Calculations on Hf2Al5Ge in P-4m2, No. 115 with the RPA on the bulk modulus (on r2SCAN's orbitals) yield a RPA bulk modulus of 111 GPa. Calculations on Zr6RuO in P-1, No. 2 with the RPA on the bulk modulus (on r2SCAN's orbitals) yield a RPA bulk modulus of 131 GPa. Calculations on Ta5N6 in P63/mcm, No. 193 with the RPA on the bulk modulus (on r2SCAN's orbitals) yield a RPA bulk modulus of 312 GPa. Experiment gives Ta5N6 (P63/mcm) a bulk modulus of 287 GPa (powder, synchrotron XRD in a diamond anvil cell to 41 GPa).